According to r2SCAN+rVV10, orthorhombic Li2PdPt (space group Pnnm) has a calculated density of 9.73 g cm⁻³, a formation energy with respect to competing phases of -1 meV/atom, a cohesive energy Ec of 3.94 eV per atom and a density of states at the Fermi energy of 0.31 per eV per atom.
According to DFT-PBE, HoBi2O4I (space group P4/mmm) has a bulk modulus B0 of 65 GPa.
According to HSE06+D3(BJ), cubic AsB (space group F-43m) (+3% biaxial strain in the (001) plane) has a computed smallest valence-to-conduction band gap at the same k-point of 3.599 eV. In experiments on unstrained AsB (zinc blende, F-43m), the smallest direct gap is 4.12 eV (300 K, spectroscopic ellipsometry).
According to DFT-r2SCAN, hexagonal AlC2Hf (space group P-6m2) has a room-temperature resistivity of 32.1 μΩ-cm.
According to DFT-PBE, monoclinic BaInLiSb2 (space group P2/m) has an E_form of -0.67 eV per atom.
According to r2SCAN+D4, orthorhombic AgBiTe2 (space group Fdd2) has a magnetization M of 0.00 μB per atom.
According to DFT-PBEsol, pyrochlore Lu2O7Zr2 (space group Fd-3m) has a mh* (harmonic average over directions) of 1.220 m_0, a G_VRH of 92.00 GPa, a VRH-averaged elastic modulus E of 235.6 GPa, an elastic stiffness c11 of 321.5 GPa and an elastic stiffness c12 of 107.1 GPa.
According to DFT-r2SCAN, alpha-Sn (space group Fd-3m) (+2.25% biaxial strain in the (110) plane, other dimensions held) has an electronic density of states near the Fermi level (within about 0.2 eV) of 0.050 states/eV per atom, a strain energy of 10.89 meV/atom and an avg. in-plane stress (+ = tension) of 2.073 GPa.
At the DFT-PBEsol level, hexagonal Cu6PtRh (space group P-6m2) shows an E_form of -0.02 eV per atom.
According to DFT-r2SCAN, hexagonal Laves phase Ir3Mg2Si has a hyperbolic window width ΔE of 0.00 eV, a C* value in CIELAB colour space of 5, a lightness in CIE L*a*b* colour space of 80, an a* value of -1, a CIE 1976 colour parameter b* of 5 and a minimum principal-axis plasma energy ħω_p,min of 3.34 eV.
At the DFT-HSE06 level, rhombohedral BaCsLa3SSb2SeTe (space group R3m) shows a computed E_gap of 0.73 eV.
According to DFT-r2SCAN, cubic GeLiMn (space group F-43m) has a calculated density of 4.15 g cm⁻³, a formation energy with respect to competing phases of 102 meV/atom, a cohesive energy Ec of 3.08 eV per atom and a density of states at the Fermi energy of 0.22 per eV per atom.